La2ScPt4Al3 [P-4m2]
functional: DFT (r2SCAN)
La-site V_zz: 6.57 ×10²¹ V/m²
electric field gradient asymmetry η at the lanthanum nucleus: 1
La quadrupolar coupling constant C_Q (absolute value): 32.7 MHz
La NQR frequency ν_NQR (highest line): 6.26 MHz
Sc-site V_zz: 3.56 ×10²¹ V/m²
electric field gradient asymmetry η at the scandium nucleus: 0.00

Ag₁₄MgPd [Amm2, orthorhombic]
functional: DFT (r2SCAN)
mean Bader charge on magnesium atoms: 1.57 e
mean Bader charge on palladium atoms: -0.52 e
mean Bader charge on silver atoms: -0.07 e

ZnSe [R3m], +1% biaxial strain in the (0001) plane
functional: DFT (r2SCAN)
electron band mass: 0.12 m_0
experiment: unstrained ZnSe (cubic, F-43m): electron mass = 0.16 m_e

Mg2GeSe4 [I-42m]
functional: r²SCAN+rVV10
average volume per atom: 27.1 Å³ per atom

BiHf₂NaO₆ [Imm2, orthorhombic], -2% strain applied along the [001] axis
functional: DFT-PBEsol
energy difference ΔE with respect to the unstrained lattice: 3.009 meV atom⁻¹
tension-positive uniaxial stress: -3.678 GPa

Dy₂O₁₃Te₅ [P-1, triclinic]
functional: r²SCAN+rVV10
average volume per atom: 15.0 Å³ per atom
experiment: volume = 15.40 Å³/atom (diffraction)

O₄Sc₂Zn [C2/m, monoclinic]
functional: r²SCANh
theoretical VBM–CBM gap: 4.30 eV

Cl₂CsKO₈ [R-3m, rhombohedral]
functional: DFT (r2SCAN)
phonon cutoff frequency: 1178 cm⁻¹
highest long-wavelength LO phonon frequency ω_LO: 1178 cm⁻¹
phonon band centre: 437 cm⁻¹
Debye temp. (from avg. phonon frequency): 839 K
maximum phonon gap: 310 cm⁻¹
phonon zero-point energy E_ZP: 81.3 meV atom⁻¹

CaLi₂Si [Pmmn, orthorhombic]
functional: DFT (r2SCAN)
onset of interband transitions: 0.92 eV
solar energy absorption of an opaque layer: 57 %
luminous transmittance of a 10 nm thick film: 24 %
width of the photon-energy range with hyperbolic dispersion: 0.03 eV
mean imaginary dielectric constant ε₂ due to interband transitions at wavelengths of 800 to 2500 nm: 2.4

Ba3SrTa2O9 [P63/m]
functional: DFT (r2SCAN)
Ta quadrupolar coupling constant C_Q (absolute value): 1101 MHz
Ta NQR frequency ν_NQR (highest line): 236 MHz

LiInMo3O8 [P3m1], Re on Mo's site
functional: hybrid DFT (HSE06)
remark: further charges may be stable
donor level (+1/0) above E_v: 1.34 eV
donor level (+1/0) below E_c: 1.34 eV

IrMo₄Zr₉ [P6₃/mmc, hexagonal]
functional: DFT (r2SCAN)
interband contribution to ε_2 at 0.5 eV: 120
interband contribution to ε_2 at 0.75 eV: 75
interband contribution to ε_2 at 1 eV: 56
interband contribution to ε_2 at 1.25 eV: 44
interband contribution to ε_2 at 1.5 eV: 37
interband contribution to ε_2 at 2 eV: 26

Cd₃Cl₈Mn [R-3m, rhombohedral]
functional: r²SCAN+SOC
magnetocrystalline anisotropy constant: 0.0005 MJ/m³

Pt₆RhRu [C2/m, monoclinic]
functional: DFT (r2SCAN)
magnetic moment on the ruthenium atom: 1.11 μ_B
magnetic moment on the rhodium atom: 0.60 μ_B

MnScSe₃Tl [Cmcm, orthorhombic]
functional: hybrid DFT (HSE06)
theoretical VBM–CBM gap: 2.12 eV

C9H5N [P-1]
functional: r²SCAN+D3(BJ)
average volume per atom: 10.8 Å³ per atom
experiment: volume = 11.57 Å³/atom (173 K, diffraction)

Au₆ScY [Pmm2, orthorhombic], (010)-oriented surface, terminated by half a layer of ScAu, with 2 Au beneath
functional: DFT (r2SCAN)
surface energy γ: 1.15 J/m²

AgInOS [P21/c]
functional: GW (G₀W₀@r²SCAN)
theoretical minimum direct band gap: 1.256 eV
median photon energy of the optical transitions: 5.787 eV

Zn2CoBr6 [Ibam]
functional: r²SCAN+U+rVV10
electron effective mass for density of states calculations: 23 m_0
conduction-band effective DOS at 300 K: 2.7e+21 per cm³
E(next same-spin CB) − E(lowest CB): 0.00 eV
effective hole mass: 5.9 m_0
m_h* (DOS): 12 m_0
N_v at 300 K: 1e+21 per cm³

LaScMoO6 [P312]
functional: r²SCAN+SOC
spin splitting ΔE_VB: 0.00 meV
CB spin splitting: 8 meV
linear spin-splitting coefficient of the conduction band: 0.07 eV Å

AgErP₂Se₆ [P-31c, trigonal]
functional: r²SCAN+rVV10 shifted to the HSE06 gap
static index of refraction (electronic only): 2.66
electronic dielectric constant: 7.10
refractive index at 589 nm: 2.91
long-wavelength Δn: 0.290
Δn(589 nm): 0.375
photon energy at which the direct absorption coefficient reaches 1 μm⁻¹: 2.63 eV

Pd₂Ti₃W [Cmmm, orthorhombic], pressure: 4.5 GPa
functional: EAM (force field)
remark: doubtful: it relaxed to a cell whose proportions differ from the given one's by over 8%
average volume per atom: 16.5 Å³ per atom

BaPdPO6 [P312]
functional: DFT-PBEsol
formation energy per atom: -1.70 eV/atom

GaLaNiPd [R3m, rhombohedral]
functional: DFT (r2SCAN)
interband contribution to ε_2 at 0.5 eV: 63
interband contribution to ε_2 at 0.75 eV: 30
interband contribution to ε_2 at 1 eV: 22
interband contribution to ε_2 at 1.25 eV: 18
interband contribution to ε_2 at 1.5 eV: 18
interband contribution to ε_2 at 2 eV: 17

Ba₈Hf₁₂MgO₃₂ [P1, triclinic], ISPIN = 1
functional: DFT (r2SCAN)
theoretical density: 7.24 g cm⁻³
cohesion energy: 6.95 eV/atom

I₈K₃PuRb₃ [R-3m, rhombohedral]
functional: r²SCAN+U
opposite-spin valence band edge below the VBM: 3.55 eV
absolute difference between majority- and minority-spin CBM energies: 0.09 eV

Ag₅F₁₂Sc₂ [C2/m, monoclinic]
functional: DFT (r2SCAN)
Sc-site V_zz: -3.63 ×10²¹ V/m²
electric field gradient asymmetry η at the scandium nucleus: 0.05
Sc quadrupolar coupling constant C_Q (absolute value): 19.3 MHz
Sc NQR frequency ν_NQR (highest line): 4.14 MHz

Bi5Sb3 [Cm]
functional: r²SCAN+rVV10
Bi 6s projected DOS at the Fermi level (states/eV per Bi atom): 0.006
Bi 6p projected DOS at the Fermi level (states/eV per Bi atom): 0.025
Sb 5s projected DOS at the Fermi level (states/eV per Sb atom): 0.004
Sb 5p projected DOS at the Fermi level (states/eV per Sb atom): 0.042

In2Se [P63/mmc]
functional: r²SCAN+rVV10
In-site V_zz: -3.17 ×10²¹ V/m²
electric field gradient asymmetry η at the indium nucleus: 0.00
In quadrupolar coupling constant C_Q (absolute value): 59.2 MHz
In NQR frequency ν_NQR (highest line): 9.86 MHz
Se-site V_zz: 2.21 ×10²¹ V/m²
electric field gradient asymmetry η at the selenium nucleus: 0.00

As₂B₅PSb₂ [Imm2, orthorhombic]
functional: HSE12s
theoretical VBM–CBM gap: 0.96 eV

potassium tetraselenotungstate (K₂WSe₄) [Pnma, orthorhombic], (111)-oriented surface
functional: r²SCAN+rVV10
surface energy γ: 0.24 J/m²

B₂Bi₄O₉ [P2₁/c, monoclinic], 300 K
functional: DFT (r2SCAN)
frequency at 50% cumulative lattice thermal conductivity for 100 nm grains: 31 cm⁻¹
frequency at 90% cumulative lattice thermal conductivity for 100 nm grains: 270 cm⁻¹